First-principles data

Compound	Symmetry	Case	Method	Result	lab value
Hg3Tl	Pm-3m	-	r2SCAN meta-GGA	volume 27 A^3/atom	volume = 24.72 Å³/atom (diffraction)
Be4MoO3N2	P3m1	-	r2SCAN meta-GGA	ρ 4.48 g cm⁻³; atomization energy per atom 6.01 eV atom⁻¹	-
SnPtSe4	P2/m	2D form, 1 layer	DFT-LDA	cleavage energy 0.3 J m-2	-
LuBiS2I2	Pmmn	-	r²SCAN+D4	lowest hole effective mass in any crystal direction 0.22 m₀; separation ΔE between the top valence band and the next lower band at the hole band edge 0.25 eV; mean in-plane effective mass of electrons me* 0.20 m₀	-
LiTi2Al3	Cmmm	-	DFT (PBEsol)	frequency of the lowest Γ-point optical mode 190 1/cm; frequency of the highest optical mode at q = 0 neglecting LO–TO splitting 451 1/cm; RMS phonon frequency 284 1/cm	-
AlB3N4	P-4m2	-2.25% biaxial strain in the (100) plane	MACE-MPA-0 (machine-learned potential)	energy relative to the unstrained structure 16.48 meV per atom; average in-plane stress (σxx + σyy)/2 (tensile > 0) -17.40 GPa	-
LiBSiO4	I-4	at 10 GPa	DFT (PBEsol)	relative change in volume ΔV/V0 -8.239 %	-
NiSn2	P-3m1	-	DFT (PBE)	minimum optical phonon frequency ω_min at the Γ point (imaginary modes negative) 76.93 1/cm	-
MnO(OH)	P1	-	r²SCAN+U	enthalpy of formation -1.7 eV atom⁻¹	MnO(OH) (monoclinic, P21/c): formation enthalpy = -577 kJ/mol (298 K)
K2BaCu3As3	R-3c	-	r²SCAN+rVV10	ρ 4.81 g cm⁻³; E_compound − E_competing phases 42 meV per atom; atomization energy per atom 3.38 eV atom⁻¹; electronic DOS g(EF) 0.32 per eV per atom	-
MgInI4	P222	-	r²SCAN+rVV10	ρ 4.10 g cm⁻³; atomization energy per atom 2.55 eV atom⁻¹	-
CaBr2	C2/m	-	r²SCAN+rVV10	enthalpy of formation -2.3 eV atom⁻¹	CaBr2 (Pnnm): formation enthalpy = -683.2 kJ/mol (single crystal, 298.15 K, solution calorimetry)
KAuI3	C2/m	-	r²SCAN+rVV10	volume 39 A^3/atom	KAuI3 (P21/c): volume = 39.01 Å³/atom (diffraction)
W2Ta	I4/mmm	on the lattice of W2Mo	DFT (PBEsol)	electron-phonon resistivity at 300 K 3 uOhm cm	-
Cu2S	R-3m	-	r²SCAN+rVV10	ρ 6.06 g cm⁻³; E_compound − E_competing phases 102 meV per atom; atomization energy per atom 3.90 eV atom⁻¹	Cu2S (P21/c): density = 5.8 g/cm³ (given as specific gravity); Cu2S (phase not stated): cohesive energy = 3.55 eV per atom (heats of formation)
AgRhO3	Im-3	-	DFT (PBE)	enthalpy of formation -0.4 eV atom⁻¹	-